compound  space group  case  functional  remark  E_form [eV per atom]  expt.
TiAlN2  P4/nmm  -  SCAN  doubtful: it includes the strain energy of another functional's geometry  -1.7  -
PaHO  F-43m, no. 216  -  r²SCAN  -  -2.0  -
YSbF6  Pm, no. 6  -  r²SCAN  -  -3.4  -
GdPd4AgCd4  P4/m  -  r²SCAN  -  -0.5  -
intermetallic K2HgBi  I4/mmm, no. 139  -  r²SCAN  -  -0.4  -
TlInBr4Cl2  C2, no. 5  -  r²SCAN+rVV10  -  -0.9  -
GeBrCl  Pnma  -  r²SCAN+rVV10  -  -0.7  -
PtAlSi  Pnma  -  r²SCAN  -  -0.8  -
cesium sodium iodide (CsNa3I4)  Pm-3m, no. 221  -  DFT-LDA  -  -1.5  -
magnesium zinc oxide (MgZnO2)  P-4m2, no. 115  -  GGA-PBEsol  -  -2.1  -
intermetallic IrSn4  P3_121, no. 152  -  r²SCAN  -  -0.2  -
nickel manganese thorium oxide (Ni3Mn4ThO12)  Im-3, no. 204  -  r²SCAN  -  -2.0  -
BaCa2FeTe4I  I4/mcm, no. 140  -  GGA-PBE  -  -1.1  -
intermetallic TiFeRh2  Fm-3m, no. 225  -  r²SCAN  -  -0.5  -
hafnium tin carbide (HfSnC2)  P-4m2, no. 115  -  GGA-PBEsol  -  0.3  -
MoSb2O6  P-1, no. 2  -  r²SCANh  -  -1.7  -
lithium strontium calcium nitride (Li2SrCaN2)  P4mm, no. 99  -  r²SCAN  -  -0.6  -
hexagonal SrAl2O4  P6_3, no. 173  -  r²SCAN  -  -3.3  SrAl2O4 (P21): formation enthalpy = -2325 kJ/mol, or -3.442 eV/atom (298 K, Barin's thermochemical tables)
Ca2UOs2  P4/mbm  -  r²SCAN  -  0.0  -
zinc tungsten nitride (ZnWN2)  P6_3mc, no. 186  -  HSE  -  -0.3  -
zirconium vanadium nitride (Zr3V5N4)  Pmm2, no. 25  -  GGA-PBE  -  -1.1  -
iron titanium oxide (Fe2TiO5)  Cc, no. 9  -  r²SCAN+U  -  -2.3  Fe2TiO5 (pseudobrookite, Cmcm): formation enthalpy = -1753.5 kJ/mol (298 K)
BaPd3Pt2  P6/mmm  -  GGA-PBEsol  -  -0.3  -
strontium nickel fluoride (SrNiF6)  R-3m, no. 166  -  r²SCAN+U  -  -2.7  -
lanthanum lutetium sulfide (LaLuS3)  Cmcm, no. 63  -  r²SCAN  -  -2.4  -
tungsten molybdenum selenide (WMoSe4)  Pm, no. 6  2D form, 1L nanosheet  PBE+D3(BJ)  -  -0.5  -
gadolinium rhodium antimonide (GdRh6Sb4)  P-6m2, no. 187  -  r²SCAN  -  -0.6  -
SmSBr  P2_1/c, no. 14  -  r²SCAN+rVV10  -  -2.3  -
zirconium cobalt boride (Zr3Co5B2)  P4/mbm, no. 127  -  r²SCAN  -  -0.4  -
lead gallium tin hydride (PbGaSnH)  P3m1, no. 156  -  DFT-LDA  doubtful: it includes the strain energy of another functional's geometry  0.1  -
BaInSiH  R-3m, no. 166  -  r²SCAN+rVV10  -  -0.4  -
potassium indium selenide (KInSe2)  I4/mcm, no. 140  -  DFT-LDA  -  -0.9  -